| formula | symmetry | theory | phonon entropy S_ph(50 K) [J/(mol K)] | phonon entropy S_ph(100 K) [J/(mol K)] | phonon entropy S_ph(200 K) [J/(mol K)] | phonon entropy S_ph(298 K) [J/(mol K)] | phonon entropy S_ph(600 K) [J/(mol K)] | phonon entropy S_ph(1000 K) [J/(mol K)] | measured |
|---|---|---|---|---|---|---|---|---|---|
| hcp Y | P63/mmc | r2SCAN | 5.7 | 17.1 | 32.5 | 42.1 | 59.3 | 72.0 | standard entropy = 44.4 J/(mol K) (298.15 K, evaluated compilation) |
| FeCH3PO3·H2O | P21 | r2SCAN+rVV10 | 14 | 46 | 112 | 167 | 295 | 413 | - |
| NpOCl4 | I4/m | r2SCAN+rVV10 | 36.0 | 86.4 | 162.0 | 214.8 | 313.8 | 389.4 | - |
| post-aragonite barium carbonate (BaCO3) | - | r2SCAN | 12.5 | 38.0 | 80.0 | 110.5 | 176.0 | 232.5 | BaCO3 (Pnma): standard entropy = 112 J/(mol K) (298 K) |